- NaInP2S7 (space group C2, #5): HSE06 calculated Eg 3.00 eV
- RbTiPO5 (space group Pna21): TASK calculated Eg 4.04 eV; vs measured: optical gap = 3.22 eV (along c, polarized transmission)